What is the ionization energy of Pr? It is 5.47 eV. The ionization energy of Nd is 5.53 eV. The ionization energy of Pm is 5.58 eV. For Sm, the ionization energy is 5.64 eV.